compound; symmetry; theory; calculated SOC-corrected minimum direct gap [eV]; experimental value
CdPdTeO6; P-31c; r2SCAN meta-GGA; 2.06; -
S2Se2Tl2U; Immm, #71; r²SCAN+rVV10; 0.44; -
GeSe4Tl4; C2/c, #15; r²SCAN+rVV10; 1.13; -
GeLi2O6Te; R3, #146; r2SCAN meta-GGA; 4.30; band gap = 4.65 eV (powder, diffuse reflectance)
C2CuNaO10Ra4; I-42m, #121; r2SCAN meta-GGA; 1.92; -
C16H13AuCl4N2; Pc, #7; r²SCAN+rVV10; 1.95; -
Rb2S6Sr2U; C2/m, #12; r²SCAN+rVV10; 1.12; -
Ta2Ir2GaSb; I-42d; r2SCAN meta-GGA; 0.91; -
IInLi2O6; R3, #146; r2SCAN meta-GGA; 2.56; -
Na2PbBr4; Cmmm; r²SCAN+rVV10; 3.22; -
AsBaHgK; F-43m, #216; r²SCAN+rVV10; 1.02; -
CaS3Sn2; I4/mmm, #139; r2SCAN meta-GGA; 0.33; -
F12GeTe2; Pnnm, #58; r²SCAN+rVV10; 5.55; -
C7H4INO4; P21/c; r²SCAN+rVV10; 2.06; -
ClO4ThV; C2/m, #12; r2SCAN meta-GGA; 3.20; -
MgAs2I8; P-1; r²SCAN+rVV10; 1.72; -
Ba2N4SrW; Pmn21, #31; r2SCAN meta-GGA; 1.91; -
C11H11I2N5O4; C2/c, #15; r²SCAN+rVV10; 2.27; -
AgClCs4I2; P2/m, #10; r²SCAN+rVV10; 2.39; -
CsGaTe2; C2/c; r²SCAN+rVV10; 1.69; -
HgI4Sr2; R-3m, #166; r²SCAN+rVV10; 3.69; -
InSiTe3; C2/m, #12; r²SCAN+rVV10; 0.84; -
Tl4GaI5; I4; r²SCAN+rVV10; 1.80; -
CdI2; P3m1; r²SCAN+rVV10; 2.59; CdI2 (P63mc): smallest direct gap = 3.8 eV (at an unstated temperature, by optical reflectivity, on a single crystal)